Simulation summary

| Formula | Symmetry | Case | Method | Remark | Result | lab value |
|---|---|---|---|---|---|---|
| orthorhombic Fr2LiMnO4 | #36 | - | r²SCAN+U | - | E above hull 0.0 meV per atom; mass per unit volume 6.07 g/cm³; E_form (SOC) -1.840 eV atom⁻¹ | - |
| monoclinic TmP5 (thulium pentaphosphide) | #11 | - | r²SCAN+SOC | The undoped crystal's own electrons and holes change the coefficient by 10 μV/K or more up to 10¹⁹ per cm³ at 600 K and up to 10²⁰ at 900 K, and the second set's often at heavier doping and lower temperature too. Those values, of which some even have their sign reversed, hang on the gap, and on giving electrons and holes the same relaxation time. r2SCAN usually makes a gap too narrow. In the DFT code and without spin-orbit coupling, HSE06 gives these bands a gap of 0.69 eV | undoped σ/τ along the least conducting axis at room temperature 0.0021 ×10¹⁸ per Ω m s; undoped σ/τ along the least conducting axis at 600 K 0.13 ×10¹⁸ per Ω m s; undoped σ/τ along the least conducting axis at 900 K 0.70 ×10¹⁸ per Ω m s | - |
| C14H22 | P21/c | - | r²SCAN+rVV10 | - | average volume of carbon atoms by Bader partitioning 9.5 Å3; average volume of hydrogen atoms by Bader partitioning 6.9 Å3 | - |
| monoclinic YAgSiS4 | #11 | - | HSE | - | calculated electronic band gap 2.9 eV | YAgSiS4 (P21/c): band gap 3.18 eV |
| Zn2SnS4 | I-42m | - | r²SCAN | - | no 2.358; n (E ∥ c) 2.420 | - |
| orthorhombic BaAu2Ga | #62 | - | r²SCAN | - | real part of the dielectric function at 633 nm -1.8; imaginary part of the dielectric constant at a wavelength of 633 nm 16 | - |
| Fm-3m KF(100) on I4/mmm K2MgH4(001) | - | - | r²SCAN+rVV10 | - | work of separation per unit area 0.193 J m⁻²; closest atomic contact across the interface 2.76 angstrom; interface dipole -0.488 eV | - |
| hexagonal Zr3Ni2AuAl3 | #189 | - | r²SCAN | - | formation energy from the elements -0.6 eV atom⁻¹ | - |
| GaZrSe | I4/mmm | - | r²SCAN | - | Drude plasma frequency 4.52 eV; r.m.s. Fermi speed 6.22 ×10⁵ m/s; ρ·λ 16.6 ×10⁻¹⁶ Ω m²; ωp,min 2.39 eV; ħω_p (max) 5.28 eV; ρλ along the most favorable axis 12.9 ×10⁻¹⁶ Ω m² | - |
| cubic Cd3BeSe4 | #215 | Cd on the Se site, in the growth regime where the defect forms most readily | r²SCAN+rVV10 with HSE06 band edges | - | defect formation energy at the valence band maximum (q = +2) -0.57 eV | - |
| orthorhombic MgCdTe2 | #31 | - | GGA-PBEsol | - | calculated electronic band gap 1.4 eV | - |
| rhombohedral Sc3Te4 | #160 | - | vdW-DF3-opt2 | - | mass per unit volume 5.44 g/cm³; energy above the convex hull of competing phases 76 meV per atom; total DOS at the Fermi energy 0.36 per eV per atom | - |
| orthorhombic Sr3Ni2O5 | #71 | - | r²SCAN+U | - | dNN(Ni–O) 1.89 angstrom; dNN(Sr–O) 2.52 angstrom | - |
| orthorhombic SrTaO3 | #62 | - | r²SCAN | - | g(EF) 0.24 per eV per atom | - |
| I-42d CuBSe2(103)/I-42m Cu2ZnGeS4(103) interface | - | - | r²SCAN+rVV10 | - | work of separation per unit area 1.32 J m⁻²; closest atomic contact across the interface 1.91 angstrom; interface dipole 0.80 eV | - |
| Bi2AuF12 | P-1 | - | HSE | - | maximum absolute local magnetic moment on Au (atomic-sphere integration) 0.61 Bohr magnetons | - |